First-principles data

Compound & Symmetry & System & Functional & Remark & Calculated bandgap [eV] & observed \\
\hline
LiGa$_{3}$ & Pm$\bar{3}$m, No. 221 & - & LDA & - & 0.00 & - \\
SnO & Pca2$_{1}$, No. 29 & - & HSE06 & - & 2.26 & SnO (P4/nmm): band gap = 0.7 eV \\
Sr$_{3}$BiP & Pm$\bar{3}$m, No. 221 & - & HSE06 & - & 0.39 & - \\
Al6PAs5 & P-4m2 & at 2 GPa & HSE06 & - & 2.00 & - \\
Sc$_{3}$Y$_{4}$BN$_{8}$ & P3m1, No. 156 & - & r2SCAN & doubtful: the gap is so narrow that the bands may be crossed or inverted & 0.05 & - \\
ordered Ba$_{0.5}$Sr$_{0.5}$AgBi & P$\bar{3}$m1, No. 164 & - & HSE06 & - & 0.00 & - \\
Sr$_{2}$MnO$_{3}$ & Pca2$_{1}$, No. 29 & - & r2SCANh & - & 2.34 & - \\
MgOs$_{2}$O$_{6}$ & C2/m, No. 12 & - & HSE06 & - & 1.54 & - \\
Sn7Si2C3 & P3m1 & at 6 GPa & HSE06 & - & 0.00 & - \\
HfPt$_{2}$S$_{3}$Se$_{3}$ & P3m1, No. 156 & - & optB86b-vdW & - & 0.15 & - \\
Tl$_{2}$PbRh$_{2}$O$_{6}$ & C2/m, No. 12 & - & HSE06 & - & 1.79 & - \\
Au$_{5}$Zn$_{5}$Al & P$\bar{1}$, No. 2 & - & r2SCAN & - & 0.00 & - \\
LiMgCdGaO$_{4}$ & P2/m, No. 10 & - & HSE06 & - & 3.82 & - \\
AuInS2 & R-3m & +1% uniaxial strain along [0001] & ωB97X & - & 6.25 & - \\
ordered Mg$_{0.4}$Zn$_{0.6}$Se$_{0.2}$S$_{0.8}$ & I$\bar{4}$m2, No. 119 & - & HSE06 & - & 3.53 & - \\
MgScHf & P4/nmm & - & HISS & - & 0.00 & - \\
La2NiAl4Ge2 & I4/mmm & +2.4% biaxial strain in the (100) plane & BLYP & - & 0.00 & - \\
AgInSSe & I2$_{1}$2$_{1}$2$_{1}$, No. 24 & - & GW (G0W0@r2SCAN) & - & 1.05 & - \\
Ruddlesden-Popper Ba$_{3}$Zr$_{2}$S$_{7}$ & P4$_{2}$/mnm, No. 136 & on the r2SCAN+rVV10 structure & PBE0 & - & 2.26 & band gap = 1.28 eV (single crystal, 295 K, photoluminescence peak) \\
SrMgPdGe$_{2}$ & I$\bar{4}$m2, No. 119 & +4.5% shear strain between [100] and [001] & HSE03 & - & 0.00 & - \\
AlPbO$_{3}$ & P$\bar{3}$1m, No. 162 & - & DSH+SOC & - & 1.64 & - \\
Rb$_{2}$Li$_{2}$PbO$_{4}$ & C2/m, No. 12 & - & HSE06 & - & 3.02 & - \\
NbW$_{2}$S$_{4}$Te$_{2}$ & Cm, No. 8 & sheet, 1 layer & r2SCAN+rVV10 & - & 0.00 & - \\
RaZrO$_{3}$ & Pm$\bar{3}$m, No. 221 & - & DD-r2SCANH with spin-orbit coupling & - & 5.53 & - \\
HgSnSe & Cmme, No. 67 & - & r2SCAN+rVV10 & - & 0.00 & - \\
Sc$_{4}$SeS$_{4}$ & C2/m, No. 12 & - & HSE06 & - & 0.00 & - \\
Y3CuO5 & P31m & - & r2SCAN & - & 2.42 & - \\
ullmannite-type IrSbSe & - & - & DD-RSH-CAM & - & 1.83 & - \\
Li$_{4}$TeO$_{5}$ & P$\bar{1}$, No. 2 & - & r2SCAN & - & 3.78 & - \\
HgSc2Se2Te2 & C2 & +3% biaxial strain in the (001) plane, other dimensions held & PBEsol & - & 1.05 & - \\
HfPt$_{7}$ & I4/mmm, No. 139 & - & HSE06 & - & 0.00 & - \\
SiB$_{5}$CP$_{5}$ & P3m1, No. 156 & - & r2SCAN+rVV10 & - & 1.03 & - \\